Measured properties

Task: give the experimental result for NiH4C6Br2N2 (Pmc21, 30 atoms per cell, 298 K, diffraction).
Answer: unit cell volume 426.7 Å³